Computed values

| compound | symmetry | method | formation energy [eV per atom] | experimental value |
|---|---|---|---|---|
| LiCaF3 | Pnma | r²SCAN+rVV10 | -3.83 | - |
| TiNiCu | I4mm | r²SCAN | -0.31 | - |
| AlVMoO7 (aluminum vanadium molybdenum oxide) | #62 | r²SCAN | -2.54 | - |
| caesium dimolybdate | #15 | r²SCAN | -2.24 | Cs2Mo2O7 (phase not stated): formation enthalpy -550.3 kcal/mol (298.15 K, solution calorimetry) |
| NbBe2B2 (niobium beryllium boride) | #127 | r²SCAN | 0.25 | - |
| Hg2PtF6 | R-3 | HSE | -1.40 | - |
| hexagonal trisodium antimonide | - | BLYP+D3(BJ) | -0.59 | formation enthalpy -212.5 kJ/mol (solution calorimetry in 1 M HCl) |
| Co-Ag compound CoAg | #166 | GGA-PBE | 0.43 | - |
| Hg3SeS3 | P1 | r²SCAN+rVV10 | -0.15 | - |
| GaAsO3 | #163 | r²SCAN+rVV10 | -1.70 | - |
| ThTeCl2 | Pnma | r²SCAN | -2.07 | - |
| magnesium germanium nitride | #26 | r²SCAN | -0.70 | - |